Calculated properties

At the DFT (LDA) level, Sn$_2$TiO$_4$ [P4$_2$/mbc] (compare: mixture) shows a computed band gap in LDA of 0.97 eV. In the lab, Sn2TiO4 (P42/mbc) shows an optical gap of 1.5 eV (roughly, the onset of the photovoltage, at an unstated temperature, by surface photovoltage spectroscopy, on a powder).